Calculations on K$_{3}$SbS$_{2}$F$_{4}$ [C2] with DFT-r2SCAN yield a ρ of 2.94 g/cc, a decomposition energy (negative if stable) of 28 meV atom⁻¹ and a cohesive energy per atom of 3.61 eV/atom.
With HSE06+D3, we obtain for Zr$_{2}$Te$_{3}$Cl$_{8}$ [C2] a calculated direct band gap of 1.74 eV, a ρ of 3.54 g/cc and a decomposition energy (negative if stable) of 80 meV atom⁻¹.
Calculations on ErKTe$_{2}$ [R$\bar{3}$m] with DFT-r2SCAN yield a V/N of 35.0 Å^3/atom. As measured, ErKTe2 (R-3m) has a volume of 34.06 Å³/atom (diffraction).
Calculations on Mg$_{2}$SiO$_{4}$ [I4/mmm] with DFT-HSE06 yield a calculated direct band gap of 6.29 eV, a ρ of 3.69 g/cc and a decomposition energy (negative if stable) of 383 meV atom⁻¹. Experimentally, Mg2SiO4 (forsterite, Pnma) has a density of 3.22 g/cm³ (specific gravity). Experimentally, Mg2SiO4 (forsterite, olivine, Pnma) has a band gap of 8.8 eV (approximate).